Formula, Space group, System, Functional, Remark, Result, experiment
Tl2TmF5 (thallium thulium fluoride), "Immm, No. 71", -, DFT-r2SCAN, -, mean Bader charge (Tl) 0.87 e; mean Bader charge (Tm) 2.35 e; mean Bader charge (F) -0.82 e, -
CeAu2Cl6 (cerium gold chloride), "C2/c, No. 15", -, r2SCAN+rVV10, -, net magnetic moment 0.01 μB/atom, -
LaCuZn, Pmma, -, DFT-r2SCAN, -, quadrupole coupling size (Cu) 41.3 MHz; highest NQR line (Cu) 20.7 MHz; field gradient Vzz (Zn) 8.62 ×10²¹ V/m²; field gradient's asymmetry (Zn) 0.06; quadrupole coupling size (Zn) 25.4 MHz; highest NQR line (Zn) 7.62 MHz, -
Mg16OS7Te8, "I-4, No. 82", -, HSEsol, -, volume 26.0 Å³/atom, -
Sr2YBiO6 (strontium yttrium bismuth oxide), "R-3, No. 148", -, DFT-r2SCAN, -, electron density of states mass 1.4 m_e; effective density of conduction states at 300 K 4e+19 per cm³; distance to the next conduction band 3.07 eV; hole mass 2.7 m_e; hole density of states mass 8.1 m_e; effective density of valence states at 300 K 5.7e+20 per cm³, -
β1-AlCu3, "Fm-3m, No. 225", +1.5% biaxial strain in the (110) plane, DFT-HSE06, -, calculated band gap 0.00 eV, -
O3-type NaS2V, -, -, DFT-r2SCAN, -, quadrupole coupling size (V) 6.88 MHz; highest NQR line (V) 1.44 MHz; field gradient Vzz (S) -2.03 ×10²¹ V/m²; field gradient's asymmetry (S) 0.40; quadrupole coupling size (S) 3.40 MHz; highest NQR line (S) 1.74 MHz, -
BaMn2P2 (barium manganese phosphide), "I4/mmm, No. 139", -, PBEsol+U, without LO-TO splitting, highest zone-center phonon frequency 291 cm-1, -
Sr2YWO6, C2/m, -, r2SCAN+U, -, gap slope with pressure -8.3 meV/GPa; calculated gap slope with log volume 1.23 eV; calculated least direct gap slope with log volume 0.94 eV; log moment slope with log volume 0.23; hydrostatic bulk modulus 148 GPa, -
MAX-phase niobium gallium carbide, -, -, DFT-r2SCAN, -, mean interband ε2 from 800 to 2500 nm 24, -
Ba2NiC2 (barium nickel carbide), "P-3m1, No. 164", -, DFT-r2SCAN, -, site moments (Ba) 0.10 μB; site moments (Ni) 0.15 μB, -
URu4B4 (uranium ruthenium boride), "I41/acd, No. 142", -, DFT-r2SCAN, -, colour CIELAB (L*) 80; colour CIELAB (a*) 0.00; colour CIELAB (b*) 1; colour CIELAB (C*) 1, -
Hf2Ni contact to ZnSe (001), -, -, DFT-r2SCAN, -, interface energy -0.04 J/m², -
ordered Ta1.5Nb1.5Te, "R32, No. 155", 1 + 1 superlattice, DFT-PBEsol, -, density of states within about 0.4 eV of the Fermi level 0.520 states/eV per atom, -
BaIrGe3 (barium iridium germanide), "I4mm, No. 107", -, DFT-HSE06, -, density of states within about 0.2 eV of the Fermi level 0.300 states/eV per atom, -
SiTe4Zn2, "P-42m, No. 111", -, r2SCAN+rVV10, -, field gradient Vzz (Te) 32.8 ×10²¹ V/m²; field gradient's asymmetry (Te) 0.93, -
Li2TiOsO6 (lithium titanium osmium oxide), "R3, No. 146", -, DFT-r2SCAN, -, states at the Fermi level per eV per atom of its element (Ti 3d) 0.13; states at the Fermi level per eV per atom of its element (Os 5d) 1.26; states at the Fermi level per eV per atom of its element (O 2p) 0.23, -
intermetallic Ba2Zn3AlSn4, "P-4m2, No. 115", -, DFT-r2SCAN, -, nearest neighbours (Zn–Sn) 2.69 Å; nearest neighbours (Al–Sn) 2.81 Å; nearest neighbours (Ba–Sn) 3.65 Å, -
Ge4K3O24Sr5Ta4, "P-43m, No. 215", -, DFT-r2SCAN, -, bulk modulus 196 GPa, -
O6RbTe2Y, "Pnma, No. 62", -, DFT (LDA), -, lattice constant a 13.243 Å; lattice constant b 6.049 Å; lattice constant c 8.140 Å, "a = 13.728, b = 6.041, c = 8.632 Å (298 K, diffraction, on the paper's own axes)"
Cu2NiO4Si, "P2/m, No. 10", "+1.6% uniaxial strain along [001], other dimensions held", PBEsol+DMFT, -, largest lasting moment of a d shell in the paramagnet 1.870 μB; largest instantaneous moment of a d shell 1.907 μB, -
C2H12CuN8O8, "C2/c, No. 15", -, r2SCAN+rVV10, -, site moments (Cu) 0.65 μB, -
B2 RuTi, -, -, DFT-PBEsol, without LO-TO splitting, highest zone-center phonon frequency 230 cm-1, -
Cs2S2, P41212, -, r2SCAN+rVV10, -, hole mass (in the ab plane) 3.1 m_e; hole mass (along c) 4.3 m_e, -